Calculated properties

ZrTi₄Ir₅ (P4/mmm, no. 123) | DFT-r2SCAN | real part of the relative permittivity at 633 nm: 17 | imaginary part of the dielectric function at 633 nm: 27
LaIrSi₂ (R3̄m, no. 166) | DFT-r2SCAN | lanthanum 5d density of states at the Fermi energy per eV per lanthanum atom: 0.44 | lanthanum 4f density of states at the Fermi energy per eV per lanthanum atom: 0.077 | iridium 5d density of states at the Fermi energy per eV per iridium atom: 0.34 | silicon 3p density of states at the Fermi energy per eV per silicon atom: 0.25
2H-moly disulfide (P6₃/mmc, no. 194), (0001) surface | r2SCAN+D4 | valence band maximum below the vacuum level: 5.7 eV [expt.: MoS2 (2H monolayer, P63/mmc): surface ionisation energy 6.02 eV (monolayer, UPS)]
melt-quenched amorphous Si₃₄.₃Zr₅.₆O₂₀.₄N₃₉.₆ | r2SCAN with HSE06's shift (remark: a learned potential made the glass) | calculated Tauc gap energy ET: 3.670 eV | refractive index n at λ = 633 nm: 1.987
melt-quenched amorphous InGeSe (atomic ratio In:Ge:Se = 17:23:60) | r2SCAN+rVV10 (remark: a learned potential made the glass) | mass density (ρ): 4.90 g/cm3
LaMg₂NbN₄ (Pmn2₁, no. 31), hydrogen interstitial defect, optimal growth conditions for forming the defect | r2SCAN with HSE06 band edges | midgap formation energy: 0.86 eV
Y₂MgNi₂ (Cmmm, no. 65) | DFT-r2SCAN | mean E_vac for a set of vacancies: 1.66 eV
La3Rh2Ga2 (Pbcm) | DFT-r2SCAN | Ga 4s PDOS per atom integrated over occupied states: 1.2 | occupied Ga 4s band center relative to the Fermi level: -6.37 eV | Ga 4p PDOS per atom integrated over occupied states: 2.1 | occupied Ga 4p band center relative to the Fermi level: -1.89 eV
Y₅ScAl₃ (P6̄2m, no. 189) | DFT-r2SCAN | distance to the convex hull: 22 meV atom⁻¹ | atomization energy per atom: 4.25 eV per atom | calculated density: 4.08 g/cm3
cubic barium difluoride | DFT-r2SCAN | shear modulus: 26 GPa | Young's modulus: 68 GPa [expt.: shear modulus 25.49 GPa (fluorite, single crystal, 298 K, Hill average of single-crystal constants, ultrasonic pulse), Young's modulus 65.8 GPa]
Cs₅TaO₄F₂ (Amm2, no. 38) | r2SCAN+rVV10 | electron band mass: 0.56 mₑ
CuCoHfS₄ (Imma, no. 74) | DFT-r2SCAN | bulk-to-shear modulus ratio: 2.34 | P-wave velocity VP: 5.24 km/s | shear-wave speed cs: 2.73 km/s | Debye sound velocity vD: 3.06 km/s | T_Debye: 349 K | lower limit of lattice thermal conductivity: 0.88 W/m·K